Calculated properties

[r2SCANh] rhombohedral VW6O12 (R3, rhombohedral) (remark: the magnetic order is undecided): magnetization M = 0.2 μ_B/atom
[r2SCAN+rVV10] C4H6CdClN2O4P (P-1): ⟨q_Bader⟩(Cl) = -0.68 e
[r²SCAN] orthorhombic sodium plumbite (Na2PbO2) (Pbcn, orthorhombic): ⟨q_Bader⟩(Na) = 0.86 e, ⟨q_Bader⟩(Pb) = 0.99 e, ⟨q_Bader⟩(O) = -1.35 e
[r²SCAN] tetragonal CoPd2Al3 (P4/mmm, tetragonal): magnetization M = 0.0 μ_B/atom
[r2SCAN+rVV10] triclinic C26H20FeN10O4S2 (P-1, triclinic): formation energy relative to the convex hull = 267 meV/atom, cohesive energy per atom = 5.13 eV per atom, ρ = 1.62 g/cc
[HSE06] infinite-layer LaNiO2, -0.8% biaxial strain in the (001) plane: magnetization M = 0.2 μ_B/atom
[r²SCAN] orthorhombic Ca2Mg3Pd4 (Cmce, orthorhombic): ⟨q_Bader⟩(Ca) = 1.36 e, ⟨q_Bader⟩(Mg) = 1.46 e, ⟨q_Bader⟩(Pd) = -1.77 e
[r2SCAN with HSE06 band edges] tetragonal Mg2SnGeP4 (I-4, tetragonal), Li_Mg, site 2c at 0 0.5 0.25: charge-state transition level (0/1-) referenced to the VBM = 0.10 eV, charge-state transition level (0/1-) under the CBM = 2.17 eV
[r2SCAN+U+rVV10] monoclinic Mg5VCl12 (C2/m, monoclinic): electron m* (∥ a) = 24 m₀
[r²SCAN] CoB (Pnma): volume per atom = 8 Å³/atom [lab value: volume 7.86 Å³/atom (diffraction)]
[r²SCAN] Mg2InNbN4 (Pmn21): m*_h,a = 2.1 m₀, hole effective mass along [001] = 2.9 m₀, hole effective mass along the b axis = 5.0 m₀
[r²SCAN] SrSi2-type barium disilicide: K/G = 1.49, longitudinal wave speed c_L = 5.08 km/s, shear-wave speed c_s = 3.02 km/s, average sound speed v_avg = 3.35 km/s, characteristic Debye temperature Θ = 339 K, lower limit of lattice thermal conductivity = 0.71 W m⁻¹ K⁻¹ [lab value: BaSi2 (Pnma): longitudinal speed of sound 4.1 km/s (measured sound velocity), Debye temperature 260 K]